First-principles data

CuBaF4 (space group I4/mcm, no. 140) / DFT (r2SCAN) / ab-plane hole mass: 14 m0
Co3O4 (space group Fd-3m) / r2SCAN+U / volume per atom: 9 Å3/atom; vs measured: volume = 9.43 Å³/atom (296 K, diffraction)
HfSrN2 (space group P4/nmm, no. 129), in the unit cell of SrTiN2 / AM05 / calculated direct gap Eg,dir: 1.109 eV
C16H10BrNO4 (space group P-1, no. 2) / r2SCAN + SOC / spin-orbit-induced spin splitting in the valence band: 0.00 meV / VB spin-splitting coefficient α: 0.00 eV Å / spin splitting ΔCB: 0.00 meV / spin-splitting strength α in the conduction band: 0.00 eV Å